Calculated properties

formula, space group, system, theory, result, observed
TiVSn, "P-3m1, #164", "double counting: fixed, kelvin: 600", "PBEsol+DMFT at 600 K with a fixed double counting, paramagnetic", DMFT-calculated electronic gap of the paramagnet 0.0 eV; m*/m_band (DMFT) 2.1; DMFT electronic specific heat coefficient per formula unit 20.4 mJ/(mol K²); largest long-lived local moment along one axis in paramagnetic DMFT 1.3 Bohr magnetons; maximum instantaneous local moment along a single axis (DMFT) 2.37 Bohr magnetons, -
double perovskite Ba2FeMoO6, Fm-3m, "double counting: fixed, kelvin: 600", "PBEsol+DMFT at 600 K with a fixed double counting, paramagnetic", DMFT-calculated electronic gap of the paramagnet 0.4 eV; largest long-lived local moment along one axis in paramagnetic DMFT 3.8 Bohr magnetons; maximum instantaneous local moment along a single axis (DMFT) 3.82 Bohr magnetons, -
orthorhombic LaFeO3, Pnma, "double counting: following, kelvin: 600", "PBEsol+DMFT at 600 K, paramagnetic", DMFT-calculated electronic gap of the paramagnet 2.9 eV; largest long-lived local moment along one axis in paramagnetic DMFT 4.6 Bohr magnetons; maximum instantaneous local moment along a single axis (DMFT) 4.68 Bohr magnetons, -
Ti6Mn7H2, "C2/m, #12", "double counting: fixed, kelvin: 600", "PBEsol+DMFT at 600 K with a fixed double counting, paramagnetic", DMFT-calculated electronic gap of the paramagnet 0.0 eV; m*/m_band (DMFT) 1.9; DMFT electronic specific heat coefficient per formula unit 84.4 mJ/(mol K²); largest long-lived local moment along one axis in paramagnetic DMFT 1.1 Bohr magnetons; maximum instantaneous local moment along a single axis (DMFT) 2.42 Bohr magnetons, -
V4Mn3Cu, "Im-3m, #229", "double counting: fixed, kelvin: 600", "PBEsol+DMFT at 600 K with a fixed double counting, paramagnetic", DMFT-calculated electronic gap of the paramagnet 0.0 eV; m*/m_band (DMFT) 1.3; DMFT electronic specific heat coefficient per formula unit 10.7 mJ/(mol K²); largest long-lived local moment along one axis in paramagnetic DMFT 0.2 Bohr magnetons; maximum instantaneous local moment along a single axis (DMFT) 2.02 Bohr magnetons, -
Sr2CoNCl2, Immm, "double counting: following, kelvin: 600", "PBEsol+DMFT at 600 K, paramagnetic", DMFT-calculated electronic gap of the paramagnet 0.0 eV; largest long-lived local moment along one axis in paramagnetic DMFT 1.7 Bohr magnetons; maximum instantaneous local moment along a single axis (DMFT) 1.98 Bohr magnetons, -
LaCo12B6, "R-3m, #166", "double counting: fixed, kelvin: 600", "PBEsol+DMFT at 600 K with a fixed double counting, paramagnetic", DMFT-calculated electronic gap of the paramagnet 0.0 eV; m*/m_band (DMFT) 1.6; DMFT electronic specific heat coefficient per formula unit 116.0 mJ/(mol K²); largest long-lived local moment along one axis in paramagnetic DMFT 0.4 Bohr magnetons; maximum instantaneous local moment along a single axis (DMFT) 1.50 Bohr magnetons, -
Y6Co6Ni16Al, "Fm-3m, #225", "double counting: fixed, kelvin: 600", "PBEsol+DMFT at 600 K with a fixed double counting, paramagnetic", DMFT-calculated electronic gap of the paramagnet 0.0 eV; m*/m_band (DMFT) 2.0; DMFT electronic specific heat coefficient per formula unit 114.8 mJ/(mol K²); largest long-lived local moment along one axis in paramagnetic DMFT 0.9 Bohr magnetons; maximum instantaneous local moment along a single axis (DMFT) 1.60 Bohr magnetons, -
layered Li2MnO3, C2/m, "u: 7.1, double counting: following, kelvin: 600", "PBEsol+DMFT at 600 K with U = 7.1 eV and no U on the anions, paramagnetic", DMFT-calculated electronic gap of the paramagnet 1.7 eV; largest long-lived local moment along one axis in paramagnetic DMFT 2.8 Bohr magnetons; maximum instantaneous local moment along a single axis (DMFT) 3.08 Bohr magnetons, "Li2MnO3 (C2/m): band gap 2.17 eV (powder, diffuse reflectance)"
CoF, "Fm-3m, #225", "double counting: following, kelvin: 600", "PBEsol+DMFT at 600 K, paramagnetic", DMFT-calculated electronic gap of the paramagnet 0.7 eV; largest long-lived local moment along one axis in paramagnetic DMFT 2.0 Bohr magnetons; maximum instantaneous local moment along a single axis (DMFT) 1.99 Bohr magnetons, -